Within HSE06, Na3NbO4 in C2 is found to have a calculated electronic band gap of 5.8 eV.
Within r2SCAN+D4, monoclinic TaI4Br in C2/c, monoclinic is found to have a calculated electronic band gap of 1.5 eV.
Within r2SCANh, monoclinic K4Na3Tl2Lu9O18 in C2/m, monoclinic is found to have a calculated electronic band gap of 4.1 eV.
monoclinic RbSb2F7 in C2/m, monoclinic was studied in r2SCAN, where its calculated electronic band gap equals 4.6 eV.
Ga2AlI5 in P21/c was studied in r2SCAN, where its calculated electronic band gap equals 3.1 eV.
Within HSE06, monoclinic Na2ZnGeO4 in Pc, monoclinic is found to have a calculated electronic band gap of 4.6 eV.
Experiment gives BaS3 (P-421m) a band gap of 2.51 eV (nanostructure, diffuse reflectance). Within GW (G0W0@r2SCAN), BaS3 in P-421m (start: r²SCAN) is found to have a calculated electronic band gap of 3.0 eV.
Within HSE06, orthorhombic Pb2O3 (lead oxide) in Pcca, orthorhombic is found to have a calculated electronic band gap of 1.0 eV.
Within HSE06, tetragonal Rb2HgO2 (rubidium mercury oxide) in I4/mmm, tetragonal is found to have a calculated electronic band gap of 3.6 eV.
Within r2SCAN+D3, rhombohedral AsCl5 in R3m, rhombohedral is found to have a calculated electronic band gap of 1.6 eV.
Within GW (G0W0@PBE), alpha-CsSnI3 is found to have a calculated electronic band gap of 0.8 eV.
Ca3SbH(BH4)2 in P21 was studied in HSE06, where its calculated electronic band gap equals 2.7 eV.
orthorhombic YAl3N4 (yttrium aluminum nitride) in Cmmm, orthorhombic (biaxial ε∥ = +1.5%, (001) plane) was studied in PBE0@PBE, where its calculated electronic band gap equals 3.7 eV.
Within HSE06 with spin-orbit coupling, hexagonal AgNbSe2 (silver niobium selenide) in P6_3/mmc, hexagonal is found to have a calculated electronic band gap of 0.3 eV.
In experiments on CaTe (Fm-3m), the optical gap is 4.1 eV. Within r2SCAN+rVV10, CaTe in P-6m2 (no spin) is found to have a calculated electronic band gap of 2.1 eV.
Within HSE06, rhombohedral CsSnH3 (cesium tin hydride) in R3m, rhombohedral is found to have a calculated electronic band gap of 2.2 eV.
Within HSE06, tetragonal CuZn2AlSe4 (copper zinc aluminum selenide) in I-42m, tetragonal is found to have a calculated electronic band gap of 2.2 eV.
Experimentally, unstrained BN (h-BN, P63/mmc) has a band gap of 5.97 eV (approximate). w-BN in P6_3mc, hexagonal (shear strain of +3% between the [1-100] and [0001] directions) was studied in GW (G0W0@PBE), where its calculated electronic band gap equals 6.7 eV.
TlLuO2 in R-3m was studied in r2SCAN+rVV10, where its calculated electronic band gap equals 1.4 eV.
Within HSE06, SnP2O4F5 in P4/nnc is found to have a calculated electronic band gap of 5.0 eV.
Experiment gives Li2O (Fm-3m) a band gap of 8.0 eV (single crystal). hexagonal Li2O (lithium oxide) in P6_3mc, hexagonal was studied in HSE06, where its calculated electronic band gap equals 6.3 eV.
Within rev-vdW-DF2+U, orthorhombic Sr4Fe4O11 (strontium iron oxide) in Cmmm, orthorhombic (uniaxially strained by -3% along [001]) is found to have a calculated electronic band gap of 0.0 eV.
Within HSE06, Tl2SnTe2 in R-3m is found to have a calculated electronic band gap of 0.2 eV.
Experimentally, unstrained GaAs (F-43m) has a band gap of 1.4 eV (300 K). Within HSE06, zincblende GaAs (biaxial ε∥ = +1.5%, (001) plane) is found to have a calculated electronic band gap of 1.2 eV.
tetragonal ScAlN2 (scandium aluminum nitride) in P-4m2, tetragonal (biaxial ε∥ = -2.4%, (001) plane) was studied in GW (G0W0@PBE) (remark: doubtful: the pseudopotential, basis or grid may have caused an error), where its calculated electronic band gap equals 3.3 eV.
Within r2SCAN, trigonal NaBiSb2Te2 in P3m1, trigonal is found to have a calculated electronic band gap of 0.0 eV.
Within r2SCANh, monoclinic HgSnP2Se6 in P2_1, monoclinic is found to have a calculated electronic band gap of 2.2 eV.
triclinic Y6NiI10 (yttrium nickel iodide) in P-1, triclinic was studied in HSE06, where its calculated electronic band gap equals 0.9 eV.
KNaZnO2 in C2/c was studied in HSE06, where its calculated electronic band gap equals 3.5 eV.
Hf2WMo3N6 in P3m1 (at 1.5 GPa) was studied in WC, where its calculated electronic band gap equals 0.0 eV.
tetragonal HfZrSiGeO8 in I-4, tetragonal was studied in LDA, where its calculated electronic band gap equals 3.9 eV.
Within PBE, L12 ScAl3 (under an applied pressure of 20 GPa) is found to have a calculated electronic band gap of 0.0 eV.